First-principles data

| Formula | Symmetry | System | Functional | Remark | Result | measured |
|---|---|---|---|---|---|---|
| TiMoAlC | P63mc | - | r2SCAN+SOC | doubtful: it includes the strain energy of another functional's geometry | formation energy -0.59 eV/atom | - |
| Bi2O3 | Pbcn | - | r2SCAN+rVV10 | elastically unstable | density 9.08 g/cm³ | Bi2O3 (bismite, P21/c): density = 9.37 g/cm³ |
| CuAlSnS4 | Imma | at 300 K | DFT (r2SCAN) | - | frequency below which heat is carried in 100 nm grains (50%) 61 cm-1; frequency below which heat is carried in 100 nm grains (90%) 226 cm-1 | - |
| BaAg2SiTe2Se2 | Fmm2 | - | r2SCAN+rVV10 | - | gap slope with pressure -30.3 meV/GPa; calculated gap slope with log volume 1.12 eV; calculated least direct gap slope with log volume 3.75 eV; hydrostatic bulk modulus 36.8 GPa | - |
| Sc2Zr2Au | I4/mmm | - | DFT (r2SCAN) | - | formation energy -0.33 eV/atom | - |
| Y2Ni3 | Fdd2 | - | DFT (r2SCAN) | - | electrons per atom (filled shells, Y 4d) 2.2; band centre from the Fermi level (filled shells, Y 4d) -2.34 eV; electrons per atom (filled shells, Ni 3d) 8.9; band centre from the Fermi level (filled shells, Ni 3d) -1.96 eV | - |
| Ca4P2O(110)/Sb2Se3(100) interface | - | - | r2SCAN+rVV10 | - | work of separation 0.66 J/m²; shortest distance across 2.50 Å; interface dipole -2.07 eV | - |
| CoNi | P4/nmm | - | DFT (r2SCAN) | - | site moments (Co) 1.97 μB; site moments (Ni) 0.76 μB | CoNi (alloy, Fm-3m): ordered moment = 1.8 μB (for Co, neutron diffuse scattering); CoNi (Fm-3m): ordered moment = 0.6 μB (for Ni, neutron diffraction) |
| ordered Sc0.5Al0.5N | P4/nmm | at 4.5 GPa | SOGGA | - | lowest optical phonon at the zone centre (negative if imaginary) 198.9 cm⁻¹ | - |
| Tl2PbNpCl8 | P2/m | - | r2SCAN+U | - | energy above hull 62 meV/atom; density 4.50 g/cm³ | - |
| ordered BaSe0.25S0.75 | Cmmm | at 300 K | r2SCAN+rVV10 | - | frequency below which heat is carried (50%) 38 cm-1; frequency below which heat is carried (90%) 84 cm-1 | - |
| PrScGe | I4/mmm | - | DFT (r2SCAN) | - | elastic constant (C11) 123 GPa; elastic constant (C12) 46.3 GPa; elastic constant (C13) 35.7 GPa; elastic constant (C33) 145 GPa; elastic constant (C44) 41.2 GPa; elastic constant (C66) 67.6 GPa | - |
| Ca2ZnF8 | P-1 | - | DFT (r2SCAN) | - | energy above hull 91 meV/atom; cohesive energy 4.09 eV/atom; density 3.38 g/cm³ | - |
| BaSn | Cmcm | p-type carriers | r2SCAN with spin–orbit coupling | The undoped crystal's own electrons and holes change the coefficient by 10 μV/K or more up to 10²⁰ per cm³ at 300 K, up to 10²⁰ at 600 K and up to 10²¹ at 900 K, and the second set's often at heavier doping and lower temperature too. Those values, of which some even have their sign reversed, hang on the overlap, and on giving electrons and holes the same relaxation time. r2SCAN can close a real gap. HSE06 gives these bands no gap | highest power factor over relaxation time (300 K) 0.64 ×10¹⁰ W/(m K² s); highest power factor over relaxation time (600 K) 0.83 ×10¹⁰ W/(m K² s); highest power factor over relaxation time (900 K) 0.44 ×10¹⁰ W/(m K² s) | - |
| BaSnF4 | Amm2 | - | DFT (r2SCAN) | - | elastic constant (C11) 77.4 GPa; elastic constant (C12) 42.1 GPa; elastic constant (C13) 25.8 GPa; elastic constant (C22) 68.3 GPa; elastic constant (C23) 38.0 GPa; elastic constant (C33) 48.3 GPa | - |
| Mo2SeS3 | P-6m2 | S vacancy, site 2g at 0 0 0.31, in the growth that favours it most | r2SCAN+rVV10 with HSE06 band edges | - | formation energy with Fermi level at valence band top (charge 0) 1.78 eV; formation energy with Fermi level at valence band top (charge -1) 2.66 eV; formation energy with Fermi level at valence band top (charge -2) 3.55 eV | - |